Calculated properties

Crystal, Space group, Case, Functional, Remark, Result, experiment
V4Mo2O13, P1, -, r²SCAN+U, -, E_above_hull 101 meV per atom; density 4.25 g/cm3, -
MgCdS2, I41/amd, -, r2SCAN meta-GGA, -, volume per atom 19 A^3/atom, -
Sr2IrPtIn4, "Amm2, no. 38", -, HSE06 hybrid DFT, -, E_f -0.6 eV/atom, -
TbScGe, I4/mmm, -, r2SCAN meta-GGA, -, modulus of rigidity 53.0 GPa; Young's modulus 129 GPa; Poisson ratio 0.22; density 6.57 g/cm3; bulk modulus −V(∂P/∂V) 75.9 GPa; elastic anisotropy index Aᵁ 0.20, -
magnesium scandium selenide, "I-42d, no. 122", -, HSE06 hybrid DFT, -, theoretical minimum vertical gap between the valence and conduction bands 1.91 eV; theoretical energy gap including spin-orbit interaction 1.86 eV, "MgSc2Se4 (Fd-3m): band gap = 2.3 eV (powder, optical absorption), optical gap = 2.3 eV (a weak edge, below a stronger one near 2.8 eV, at 295 K, from a Tauc plot of absorption, on a powder)"
Zr4GaC2Sb, "P-6m2, no. 187", -, r2SCAN meta-GGA, -, n(Zr 4d) per atom summed over filled states 2.9; n(Ga 4s) per atom summed over filled states 1.3; band center ε_4s − E_F of occupied Ga states -5.75 eV; n(Ga 4p) per atom summed over filled states 2.2; band center ε_4p − E_F of occupied Ga states -1.81 eV; n(C 2p) per atom summed over filled states 3.3, -
BaCaMgAs2, "Cmc21, no. 36", electron carriers, HSE06 + SOC, -, "S (600 K, doping 1e+18 cm⁻³) -482 μV/K; S (600 K, doping 1e+19 cm⁻³) -287 μV/K; S (600 K, doping 1e+20 cm⁻³) -123 μV/K; S (600 K, doping 1e+21 cm⁻³) -57 μV/K", -
LaRu2C2, "Fddd, no. 70", -, "phonons alone in r²SCAN, at 300 K", -, "electron MFP at 300 K (r²SCAN, incl. SOC correction if any) 2.4 nm; phonon-limited electrical resistivity at 300 K 78.33 μΩ cm", -
LuBi2O4Cl, "P4/mmm, no. 123", -, r²SCAN + SOC, -, Seebeck coefficient α at 900 K without doping -566 μV/K, -
RuAlCl6, R-3m, +1% uniaxial strain along [0001], rVV10, "not the ground state; doubtful: the run may have ended in a false, metastable or unconverged electronic or spin state", frequency of the highest optical mode at Γ in the computed cell 396.1 cm-1, -
silver zinc phosphate, "P21/c, no. 14", "(10-2) slab, terminated by O over ZnO", r2SCAN meta-GGA, -, outward relaxation of surface O atoms relative to the slab center 0.01 angstrom, -
6H-perovskite Ba3CaSb2O9, -, holes in the valence band, r²SCAN + SOC, "The holes are so heavy that they may hop rather than move in bands, which the calculation assumes", (PF/τ)_max (300 K) 8.9 ×10¹⁰ W/(m K² s); (PF/τ)_max (600 K) 12 ×10¹⁰ W/(m K² s), -
Sc2InTe2S2, C2/m, -, HSE06 hybrid DFT, doubtful: it relaxed to a cell whose proportions differ from the given one's by over 8%, E_f -1.3 eV/atom, -
YAg2Sn2, "I4/mmm, no. 139", -, r2SCAN meta-GGA, -, intensity reflection coefficient at 450 nm 45 %; intensity reflection coefficient at 550 nm 50 %; intensity reflection coefficient at 633 nm 53 %; intensity reflection coefficient at 650 nm 53 %, -
YPt3Ga4, "P4/mmm, no. 123", -, r2SCAN meta-GGA, -, spectral extent of optical hyperbolicity 0.00 eV; average imaginary part of the interband relative permittivity (800–2500 nm) 41, -
α-titanium silicocarbide, -, -, SCAN, -, B_0 197 GPa, bulk modulus = 185.6 GPa